Simulation summary

According to rVV10, skutterudite cobalt triarsenide has an orientation-averaged shear modulus G of 77.5 GPa, a polycrystalline elastic modulus E of 186 GPa, a polycrystalline Poisson's ratio ν of 0.202, a C11 of 222 GPa, a C12 of 45.1 GPa and a C13 of 45.1 GPa. At the r2SCANh level, cubic barium metatitanate shows an orientation-averaged shear modulus G of 123 GPa, a polycrystalline elastic modulus E of 304 GPa, a polycrystalline Poisson's ratio ν of 0.230, a C11 of 326 GPa, a C12 of 119 GPa and a C13 of 119 GPa. In the lab, it shows a Young's modulus of 120 GPa (cubic, ceramic, above Tc), a C11 of 214 GPa (cubic) and a C12 of 140 GPa (cubic). In the lab, BaTiO3 (tetragonal, P4mm) shows a shear modulus of 67 GPa (293 K, polycrystal average from single-crystal data) and a Poisson's ratio of 0.332 (polycrystal, 293 K, isotropic average from single-crystal data). At the vdW-DF-cx level, orthorhombic caesium thiocyanate [Pnma] shows an orientation-averaged shear modulus G of 4.96 GPa, a polycrystalline elastic modulus E of 13.2 GPa, a polycrystalline Poisson's ratio ν of 0.328, a C11 of 17.7 GPa, a C12 of 5.6 GPa and a C13 of 14.3 GPa. At the AM05 level, CeRu2Si2 [I4/mmm] shows an orientation-averaged shear modulus G of 79.3 GPa, a polycrystalline elastic modulus E of 205 GPa, a polycrystalline Poisson's ratio ν of 0.292, a C11 of 261 GPa, a C12 of 159 GPa and a C13 of 100 GPa. Experiment gives it a C11 of 214.5 GPa (tetragonal ThCr2Si2-type, 300 K, elastic constants reported in earlier work), a C12 of 67 GPa (tetragonal ThCr2Si2-type, 300 K, elastic constants reported in earlier work) and a C13 of 80.6 GPa (tetragonal ThCr2Si2-type, 300 K, elastic constants reported in earlier work). According to MS2, pyrite-type NiS2 [Pa-3] has an orientation-averaged shear modulus G of 71.0 GPa, a polycrystalline elastic modulus E of 170 GPa, a polycrystalline Poisson's ratio ν of 0.201, a C11 of 195 GPa, a C12 of 45.1 GPa and a C13 of 45.1 GPa. According to AM05, titanium tin carbide MAX phase has an orientation-averaged shear modulus G of 103 GPa, a polycrystalline elastic modulus E of 250 GPa, a polycrystalline Poisson's ratio ν of 0.219, a C11 of 283 GPa, a C12 of 86.2 GPa and a C13 of 79.9 GPa. In experiments on it, the shear modulus is 83.9 GPa, the Young's modulus is 207.4 GPa and the Poisson's ratio is 0.24.